compound	space group	system	experiment	theory	remark	result
orthorhombic PtAu2ZrO5 (platinum gold zirconium oxide)	Pmn2_1	-	-	DFT (r2SCAN)	-	density 9.99 g/cm³; energy above competing phases 83 meV/atom; cohesive energy 5.00 eV/atom; states at Fermi level 0.17 per eV per atom
KAg2PS4	I-42m	-	-	DFT (r2SCAN)	-	powder d 13.2 pm/V; largest d with pump and harmonic polarised alike 18.1 pm/V; Miller ratio 0.160 pm/V
Y3NiSn5	P-62m	-	-	DFT (r2SCAN)	-	permittivity at 633 nm (ε1) -2.7; permittivity at 633 nm (ε2) 21
orthorhombic Y2CrS4 (yttrium chromium sulfide)	Pca2_1	-	-	r2SCAN shifted to the HSE06 gap	-	calculated onset above band gap 0.30 eV; onset of direct absorption at 10 per μm 1.89 eV; direct absorption at 589 nm 19 per μm; efficiency of an ideal solar cell 0.5 μm thick by direct absorption 25.5 %
Ge3Si8C	P3m1	As substituting for Si (site 5 of 8), 1 in 32	-	PET-OMAD-S (machine-learned potential)	-	substitution energy 0.19 eV
cubic intermetallic ScIrPdAl	F-43m	-	-	DFT (r2SCAN)	-	states at the Fermi level per eV per atom of its element (Sc 3d) 0.44; states at the Fermi level per eV per atom of its element (Ir 5d) 0.45; states at the Fermi level per eV per atom of its element (Pd 4d) 0.32; states at the Fermi level per eV per atom of its element (Al 3p) 0.35
BaNiO2	Cmcm	-	-	hybrid DFT (HSE06)	-	calculated band gap 2.62 eV
hexagonal Zr4RuAlC2 (zirconium ruthenium aluminum carbide)	P-6m2	(11-20) face, 6.5 Å film	-	DFT (LDA)	-	work function 2.90 eV
wurtzite ZnTe	P6_3mc	+5.4% shear strain between [1-100] and [11-20]	-	Stillinger-Weber (force field)	-	energy relative to the unstrained cell 5.407 meV/atom; shear stress 1.176 GPa
trigonal ordered Hf0.5Zr0.5Se1.5Te0.5	P3m1	+2% biaxial strain in the (0001) plane	-	DFT (LDA)	-	density of states within about 0.2 eV of the Fermi level 0.178 states/eV per atom
Na3As-type Na3P	-	-	-	DFT (r2SCAN)	-	elastic constant (C11) 55.8 GPa; elastic constant (C12) 21.0 GPa; elastic constant (C13) 6.6 GPa; elastic constant (C33) 65.6 GPa; elastic constant (C44) 12.2 GPa
Zr3Ti3Ge2Si	P-62m	-	-	DFT (r2SCAN)	-	colour CIELAB (L*) 76; colour CIELAB (a*) 4; colour CIELAB (b*) 10; colour CIELAB (C*) 11
tetragonal intermetallic Y3Cu2Al	P4/mmm	-	-	DFT (r2SCAN)	-	states at the Fermi level per eV per atom of its element (Y 4d) 0.83; states at the Fermi level per eV per atom of its element (Cu 3d) 0.098; states at the Fermi level per eV per atom of its element (Al 3p) 0.31
trigonal intermetallic Ca3LaIr8	P3m1	-	-	DFT (r2SCAN)	-	field gradient's asymmetry (La) 0.00
Ba5Tl3O	P4/nmm	-	-	DFT (r2SCAN)	-	volume 37.1 Å³ per atom
tetragonal Sr2PdAuN (strontium palladium gold nitride)	P4/mmm	-	-	DFT (r2SCAN)	-	states at the Fermi level 0.41 per eV per atom
C12H9ClMnN8	P-1	-	-	r2SCAN+rVV10	-	bulk over shear modulus 3.03; longitudinal sound speed 3.48 km/s; transverse sound speed 1.66 km/s; mean sound speed 1.87 km/s; Debye temperature 251 K; minimum lattice thermal conductivity 0.77 W/(m K)
rhombohedral intermetallic ScCu9Sn2	R-3m	-	-	DFT (r2SCAN)	-	formation energy -0.06 eV per atom
Ni8Ir2Ga	C2/m	-	-	DFT (r2SCAN)	-	magnetisation 0.50 T; spin polarisation at Fermi level -56 %
orthorhombic CdP2 (cadmium phosphide)	Pna2_1	at 600 K	-	DFT (r2SCAN)	-	median free path (heat carriers) 150 nm; median speed (heat carriers) 2.4 km/s; median lifetime (heat carriers) 55 ps
scheelite-type SmAsO4	-	-	-	DFT (r2SCAN)	-	bulk modulus 155 GPa
tetragonal BaSrZnN2 (barium strontium zinc nitride)	I4mm	-	-	DFT (r2SCAN)	-	highest phonon frequency 761 cm-1; highest longitudinal phonon frequency at gamma 761 cm-1; mean phonon frequency 224 cm-1; Debye temperature of the mean phonon frequency 429 K; widest phonon gap 267 cm-1; zero point energy 41.6 meV/atom
tetragonal HfZrSb (hafnium zirconium antimonide)	I4/mmm	-	-	DFT (r2SCAN)	-	electrons per atom (filled shells, Sb 5p) 3.6; band centre from the Fermi level (filled shells, Sb 5p) -3.97 eV
monoclinic ZrSSe	P2/m	sheet, 3 layers	-	r2SCAN+D3(BJ)	-	cleavage energy 0.36 J/m²
trigonal LaLiCdAs2 (lanthanum lithium cadmium arsenide)	P3m1	-	-	DFT (LDA)	-	hole mass (harmonic mean over directions) 0.224 m_e
triclinic As4S7	P-1	-	-	rVV10	-	bulk modulus 21 GPa
tetragonal Cs2MgBr4 (cesium magnesium bromide)	I4/mmm	-	-	a fit to the RPA's screening (on r2SCAN's bands)	-	inverse range of the screening 1.19 Å⁻¹
tetragonal intermetallic Sc2Co	I4/mcm	-	formation enthalpy = -80.09 kJ/mol (powder, direct synthesis calorimetry)	MS-B86bl	-	formation energy -0.20 eV per atom
orthorhombic SmTaN2 (samarium tantalum nitride)	Pnma	-	-	DFT (r2SCAN)	-	formation energy -1.56 eV per atom
F-43m CdSe(100) on I-42d CuAlTe2(001), fit 2	-	-	-	hybrid DFT (HSE06)	not checked against measurements	valence offset (film less substrate) -1.18 eV; conduction offset (film less substrate) -1.90 eV
alpha-Zn2BaAs2	Pnma	arsenic-on-zinc antisite defect, site 4c at 0.05 0.25 0.62, in the growth that favours it most	-	r2SCAN with HSE06 band edges	-	formation energy with Fermi level at valence band top (charge +1) 1.34 eV; formation energy with Fermi level at valence band top (charge 0) 1.61 eV; formation energy with Fermi level at valence band top (charge -1) 1.99 eV
LiBa2Ag3Sb4	P-4m2	-	-	r2SCAN+rVV10	-	permittivity at 633 nm (ε1) 8.8; permittivity at 633 nm (ε2) 6.8